Simulation summary

| compound | space group | case | theory | computed smallest direct gap [eV] | experiment |
|---|---|---|---|---|---|
| SrSiSO₆ | P312, trigonal | - | DFT-HSE06 | 6.558 | - |
| trihafnium tetranitride | C2/m, monoclinic | (001) in-plane biaxial strain of -2.25%, no out-of-plane cell relaxation | DFT (LDA) | 0.686 | unstrained Hf3N4 (I-43d): band gap = 1.8 eV (at an unstated temperature, by x-ray absorption and emission) |
| HfSnSSe3 | Cm | - | DFT (LDA) | 0.907 | - |
| CaTlSeBr | R3m, rhombohedral | - | DFT-HSE06 | 3.228 | - |